r2SCAN predicts that the (11-1) surface of Nb2VC2 (C2/c) has a specific surface energy of 2.4 J m⁻².
r2SCAN gives Ba4AsO6 (R-3c) a volume of 18 Å³/atom.
vdW-DF-cx predicts that Pb2CdS3 (P-3m1) has a computed largest energy gap near the Fermi level of 0.743 eV and a computed ε(lowest unoccupied) − ε(highest occupied) of 0.743 eV.
r2SCAN+rVV10 predicts that non-crystalline B6CN3 (mass density 2.279 g cm⁻³) (remark: a learned potential made the glass) has an optical dielectric constant of 6.97 and a static dielectric constant of 10.0.
LDA predicts that PbSnTe2 (R3m) (remark: without LO-TO splitting) has a highest phonon wavenumber at q = 0 (without LO–TO splitting) of 140 1/cm. Experiment gives Pb0.5Sn0.5Te (alloy, cubic rocksalt, Fm-3m) a highest zone-centre phonon of 29.04 cm⁻¹ (5 K, inelastic neutron scattering).
r2SCAN+rVV10 gives the Co2MnSi(211)/cadmium diarsenide (100) interface a minimum interfacial distance of 2.27 Å and an interface dipole potential of -0.08 eV.
r2SCAN predicts that Pb2CuO(PO4)(SO4) (P21/m) has a first-neighbor distance r(S–O) of 1.47 Å, a first-neighbor distance r(P–O) of 1.51 Å, a first-neighbor distance r(Cu–O) of 1.79 Å and a first-neighbor distance r(Pb–O) of 2.41 Å.
HSE06 gives Sc6S2OSe6 (Imm2) a computed bandgap energy of 3.4 eV.
HSE06 predicts that Na3Ba3Sb2As (P-62m) has a computed bandgap energy of 1.2 eV.
HSE06 predicts that NaAgCaF4 (Imma) has a computed direct band gap of 4.47 eV, a computed band-gap energy (incl. SOC) of 4.35 eV and a computed lowest direct energy gap with spin–orbit effects of 4.35 eV.
r2SCAN gives V2FeNi5 (Pbam) a ΔHf of -0.2 eV atom⁻¹.
r2SCAN gives Al2ZrO5 (Cmcm) a magnetic moment per atom of 0.0 μ_B/atom.
r2SCAN gives YbYS3 (Cmcm) an absolute local spin moment on Yb including SOC of 0.63 μB.
r2SCAN gives CoPdP (P4/nmm) an interband imaginary permittivity ε″ at 3 eV of 12 and an interband imaginary permittivity ε″ at 5 eV of 9.5.
r2SCAN+rVV10 predicts that NaInZrBr6 (P-31c) has an electron band mass of 1.30 m₀.
r2SCAN with HSE06 band edges gives F incorporated on the O sublattice (F_O) in γ-tellurium dioxide (4a site (0.17, 0.25, 0.22), most favorable growth conditions for the defect) an E_form (EF at midgap) of 0.36 eV.
GAM predicts that sphalerite zinc(II) selenide (-3% [111] uniaxial strain) has a volume of 24 Å³/atom. In the lab, unstrained ZnSe (F-43m) shows a volume of 22.76 Å³/atom (diffraction).
r2SCAN+SOC gives Li6TaBiO8 (Fmm2) (remark: doubtful) a hole effective mass (harmonic mean over directions) of 2.684 m₀.
r2SCAN with spin–orbit coupling predicts that electrons in SbAsSe3 (P21/m) (remark: The undoped crystal's own electrons and holes change the coefficient by 10 μV/K or more up to 10¹⁹ per cm³ at 600 K and up to 10²⁰ at 900 K, and the second set's often at heavier doping and lower temperature too. Those values hang on the gap, and on giving electrons and holes the same relaxation time. r2SCAN usually makes a gap too narrow. HSE06 gives these bands a gap of 0.54 eV) has a thermopower S with 1e+18 carriers/cm³ at 600 K of -113 μV/K, a thermopower S with 1e+19 carriers/cm³ at 600 K of -295 μV/K, a thermopower S with 1e+20 carriers/cm³ at 600 K of -216 μV/K and a thermopower S with 1e+21 carriers/cm³ at 600 K of -104 μV/K.
r2SCAN+rVV10 gives a configurationally random alloy of HgxRu1−xS (x = 0.867) (F-43m) an alloy mixing energy E_mix of 70.6 meV per atom, a ΔH_mix/[x(1 − x)] of 1.222 eV per shared site, a ρ_calc of 7.46 g/cm3 and a relative volume of mixing ΔV_mix/V_Vegard of 0.3 %.
r2SCAN gives RbY2CuS4 (Cmcm) an ωLO,max of 338 1/cm.
r2SCAN with HSE06 band edges predicts that Ba vacancy in Ba2In2O5 (Ima2) (remark: further charges may be stable) has a 0–0 transition energy for electron capture starting from charge state -1 of 1.55 eV, a lattice reorganization energy λ (e⁻ capture, initial q = -1) of 0.84 eV, an average phonon energy for electron capture in charge state -1 of 42 meV, a lower limit of the Huang-Rhys parameter for electron capture at q = -1 of 20.1, a classical NMP barrier (e⁻ capture, initial charge state -1) of 0.15 eV and an emission peak energy for radiative electron capture in charge state -1 of 0.71 eV.
r2SCAN+U predicts that SrNiRu2O8 (C2/m) has a C11 of 56.0 GPa, a C12 of 25.8 GPa, a C13 of 23.0 GPa, a C22 of 129 GPa, a C23 of 51.9 GPa and a C33 of 86.4 GPa.
r2SCAN+rVV10 predicts that Cs2Li2SiS4 (P-1) has a Bader partial charge averaged over Cs sites of 0.81 e, a Bader partial charge averaged over Li sites of 0.88 e, a Bader partial charge averaged over Si sites of 2.68 e and a Bader partial charge averaged over S sites of -1.52 e.